Task: estimate the HSE06 result for Hf2IrRhPd2Ga2 (P-4m2, tetragonal).
Answer: density of states within about 0.2 eV of the Fermi level 0.421 states/eV per atom

Task: estimate the optB86b-vdW result for Al8P7As (P3m1, trigonal).
Answer: calculated smallest direct gap 2.077 eV

Task: estimate the r²SCAN result for a dilute Si dopant in Zr3Ti2Ga3 (P63/mcm, hexagonal) (remark: it replaces Ga).
Answer: heat of solution at saturation 0.02 eV and change of volume -3.1 Å³ per solute atom

Task: estimate the r²SCAN result for a (001)-oriented Ca2Fe9O13 surface (C2/m, monoclinic) (terminated by a half-occupied layer of O over Fe).
Answer: moment within spheres of topmost atoms (Fe) 3.39 μB

Task: estimate the r²SCAN result for SrAu4Si2 (Cmmm, orthorhombic).
Answer: field gradient Vzz (Sr) -2.33 ×10²¹ V/m², field gradient's asymmetry (Sr) 0.68, quadrupole coupling size (Sr) 17.2 MHz, highest NQR line (Sr) 2.76 MHz, field gradient Vzz (Si) 1.55 ×10²¹ V/m² and field gradient's asymmetry (Si) 0.10

Q: What does r²SCAN give for Pd2NbGa (P4/mmm, tetragonal)?
A: The interband ε2 (3 eV) is 14 and the interband ε2 (5 eV) is 10.

Task: estimate the r2SCAN+rVV10 with HSE06 band edges result for cubic CaS (100) deposited on SiO2 (001) [P41212].
Answer: valence offset (film less substrate) 3.09 eV and conduction offset (film less substrate) -1.07 eV

Q: What does r²SCAN give for Hf2Ni5N (P21/m, monoclinic)?
A: The formation energy is -0.65 eV per atom.

Q: What does r2SCAN + SOC give for holes in AsSe2 (C2/m) (remark: The undoped crystal's own electrons and holes change the coefficient by 10 μV/K or more up to 10¹⁹ per cm³ at 900 K, and the second set's often at heavier doping and lower temperature too. Those values hang on the gap, and on giving electrons and holes the same relaxation time. r2SCAN usually makes a gap too narrow. HSE06 gives these bands a gap of 1.08 eV)?
A: The Seebeck coefficient at 600 K (doping 1e+18 per cm³) is 660 μV/K, the Seebeck coefficient at 600 K (doping 1e+19 per cm³) is 470 μV/K, the Seebeck coefficient at 600 K (doping 1e+20 per cm³) is 275 μV/K and the Seebeck coefficient at 600 K (doping 1e+21 per cm³) is 104 μV/K.

Q: What does r2SCAN+U+rVV10 give for Mn3FeO8 (R-3m)?
A: The elastic constant (C11) is 360 GPa, the elastic constant (C12) is 83.1 GPa, the elastic constant (C13) is 22.3 GPa, the elastic constant (C33) is 49.0 GPa, the elastic constant (C44) is 13.1 GPa and the elastic constant (C14) is 4.8 GPa.

Task: estimate the r2SCAN+rVV10 with HSE06 band edges result for As vacancy in In4AsP3 (Amm2) (remark: further charges may be stable).
Answer: emission width at 300 K (hole capture at charge -1) 0.27 eV

Q: What does r2SCAN+U give for RbMgUBr6 (P-31c, trigonal)?
A: The sizes of spin moments (with spin-orbit coupling, U) is 2.68 μB and the net spin moment (with spin-orbit coupling) is 2.90 μB per formula unit.

Experiment gives CdS (P63mc) a cohesive energy of 2.84 eV per atom (heats of formation) and a density of 4.82 g/cm³ (300 K).
Q: What does r2SCAN+rVV10 give for CdS (Pm-3n)?
A: The energy above hull is 138 meV/atom, the cohesive energy is 2.85 eV/atom and the density is 3.86 g/cm³.

Q: What does r2SCAN+rVV10 give for Ce3ScO4Br4 (Amm2)?
A: The largest spin moment within a sphere is 0.94 μB.

Experiment gives CsGaTiO4 (alloy, Pbcm) a refractive index of 1.75 (at 589 nm, least principal value, immersion).
Task: estimate the r2SCAN shifted to the HSE06 gap result for CsGaTiO4 (Cm).
Answer: refractive index at 589 nm (along b) 1.74, refractive index at 589 nm (at 8° from a) 1.76 and refractive index at 589 nm (nearly perpendicular to the ab plane) 1.76

Task: estimate the r2SCAN + SOC result for mobile holes (h⁺) in ReTeS (F-43m, cubic) (remark: The undoped crystal's own electrons and holes change the coefficient by 10 μV/K or more up to 10¹⁹ per cm³ at 300 K, up to 10¹⁹ at 600 K and up to 10²⁰ at 900 K, and the second set's often at heavier doping and lower temperature too. Those values hang on the gap, and on giving electrons and holes the same relaxation time. r2SCAN usually makes a gap too narrow. HSE06 gives these bands a gap of 0.43 eV).
Answer: Seebeck coefficient at 900 K (doping 1e+18 per cm³) 123 μV/K, Seebeck coefficient at 900 K (doping 1e+19 per cm³) 128 μV/K, Seebeck coefficient at 900 K (doping 1e+20 per cm³) 145 μV/K and Seebeck coefficient at 900 K (doping 1e+21 per cm³) 66 μV/K

Q: What does HSE06 give for PdAgO2 (Pmmm, orthorhombic) (biaxially strained by -1% in the (001) plane)?
A: The volume is 13.4 Å³ per atom.

Q: What does r2SCAN and r2SCAN+rVV10 give for ErSCl (Pmmn, orthorhombic)?
A: The electronic permittivity is 4.21, the ionic permittivity is 5.93, the refractive index is 2.05, the birefringence is 0.325, the reflectance below the gap is 0.119 and the electronic polarisability is 9.53 Å³ per formula unit.

Q: What does r²SCAN give for Ba2Mo2N5 (C2/m, monoclinic)?
A: The interband ε2 (0.5 eV) is 0.00, the interband ε2 (0.75 eV) is 0.28, the interband ε2 (1 eV) is 1.3, the interband ε2 (1.25 eV) is 2.3, the interband ε2 (1.5 eV) is 3.0 and the interband ε2 (2 eV) is 5.7.

Task: estimate the r²SCAN result for La2Cu2Ga (Cmmm, orthorhombic).
Answer: resistivity times mean free path along worst axis 20.3 ×10⁻¹⁶ Ω m²

Q: What does HSE06 give for K2Mo2O7 (P-1, triclinic)?
A: The formation energy is -2.07 eV per atom.

Q: What does r²SCAN give for MnFe2SnN (P4/mmm, tetragonal)?
A: The volume is 12.7 Å³ per atom.

Q: What does r2SCAN+rVV10 give for Cs3IBr (P21/m)?
A: The magnetic moment is 0.06 μB per atom.

Task: estimate the r2SCAN+rVV10 result for 1L-HfS2 in contact with In (101).
Answer: unrelaxed work of separation 0.498 J/m², spacing 3.00 Å, work function of the contact 3.91 eV and change of vacuum level on adding the sheet 1.14 eV

Task: estimate the r2SCAN+rVV10 result for C9H8S3 (P212121).
Answer: electrons per atom (filled shells, C 2p) 3.1, electrons per atom (filled shells, H 1s) 0.7, band centre from the valence band top (filled shells, H 1s) -5.67 eV, electrons per atom (filled shells, S 3p) 4.1 and band centre from the valence band top (filled shells, S 3p) -2.66 eV

Q: What does r²SCAN give for Hf3TiSi4 (Pm, monoclinic)?
A: The nearest neighbours (Si–Si) is 2.43 Å, the nearest neighbours (Ti–Si) is 2.63 Å and the nearest neighbours (Hf–Si) is 2.65 Å.

Q: What does r2SCAN+rVV10 give for NaBaAs2 (Pnma)?
A: The mean Bader charge (Na) is 0.80 e, the mean Bader charge (Ba) is 1.30 e and the mean Bader charge (As) is -1.05 e.

Q: What does HSE06 give for Ag2AlBiO4 (P2/m, monoclinic)?
A: The formation energy is -1.20 eV per atom.

Task: estimate the r²SCAN result for the (100) surface of Sn2MnTe4 (C2/m) (6.8 Å film) (remark: doubtful).
Answer: work function 4.34 eV

Task: estimate the HSE06 result for F on O's site next to interstitial F in monoclinic ZrO2 (P21/c) (remark: F_O–F_i can rearrange into a lower defect; shallow levels aren't counted).
Answer: lowest stable charge -1 e

Task: estimate the r²SCAN result for Ga2Te2S (Cc, monoclinic).
Answer: volume 30.3 Å³ per atom

Task: estimate the r²SCAN result for rock-salt TiC (Fm-3m) (+2% uniaxial strain along [111], other dimensions held).
Answer: lowest optical phonon at the zone centre (negative if imaginary) 485.0 cm⁻¹